Within r²SCAN, La2Zn2Ge3 in Cmcm is found to have an absorptive part of the interband relative permittivity at 3 eV of 18 and an absorptive part of the interband relative permittivity at 5 eV of 7.9.
zinc-blende GaP in F-43m was studied in PBEsol, at 300 K with vibrations, on the crystal relaxed again in that, where its atomic volume equals 20.2 Å³/atom. When it is measured, the volume is 20.24 Å³/atom (diffraction).
Y2AgGa in #38 was studied in MACE-MPA-0 (machine-learned potential) (remark: without LO-TO splitting), where its top zone-centre optical mode equals 146 cm-1.
Within HSE06+BSE, CsKBe2Br6 in Cm (-1.5% biaxial strain in the (100) plane) is found to have a binding energy of the lowest zero-momentum exciton of 0.688 eV, an excitation energy of the lowest-lying bright excitonic state of 5.077 eV and an index of refraction at 589 nm (excitons included) of 1.871.
C2H8Cl2MnN4O2 in #45 was studied in r2SCAN+rVV10 shifted to the HSE06 gap, where its direct absorption edge (α = 1 μm⁻¹) equals 5.73 eV, its calculated onset energy in excess of the band gap E_g equals 0.06 eV, its direct absorption edge (α = 10 μm⁻¹) equals 7.37 eV, its α_direct at λ = 589 nm equals 0.00 per μm and its ideal solar cell efficiency for a 0.5 μm thick absorber with direct absorption only equals 0.0 %.
Zr2NiPdAg2In2 in #115 was studied in r²SCAN, where its modulus of rigidity equals 35.2 GPa, its Young modulus equals 97.0 GPa, its lateral contraction ratio ν equals 0.38, its calculated density equals 9.19 g cm⁻³, its bulk modulus B equals 133 GPa and its A^U equals 3.7.
Within Boltzmann equation in r2SCAN+rVV10, CuPd3O4 in #58 is found to have a proportion of κ_L due to wave-like phonon tunnelling at 300 K (Boltzmann equation, r2SCAN) of 0.56 % and a mean ratio of phonon line width to phonon frequency at 300 K (DFT-BTE, r2SCAN) of 0.43 %.
I4/mmm SrO2(001) on P41212 TeO2(100) was studied in r2SCAN+rVV10, where its ideal work of separation (W_sep) equals 0.54 J m-2, its minimum interfacial distance equals 2.42 Å and its interfacial dipole shift equals 0.49 eV.
Zr2WB6 in #191 was studied in r²SCAN, where its magnetic moment per atom equals 0.05 μB/atom.
Within WC, Ti2Si2CrC5 in #156 is found to have a magnetic moment per atom of 0.19 μB/atom.
Within r²SCAN, SrB6 (strontium boride) in #221 is found to have a modulus of rigidity of 120 GPa, a Young modulus of 285 GPa, a lateral contraction ratio ν of 0.19, a calculated density of 3.44 g cm⁻³, a bulk modulus B of 153 GPa and an A^U of 1.2. As measured, it has a density of 3.39 g/cm³.
Hf6MoIn5 in #65 was studied in r²SCAN, where its electronic DOS at the Fermi energy equals 0.61 per eV per atom.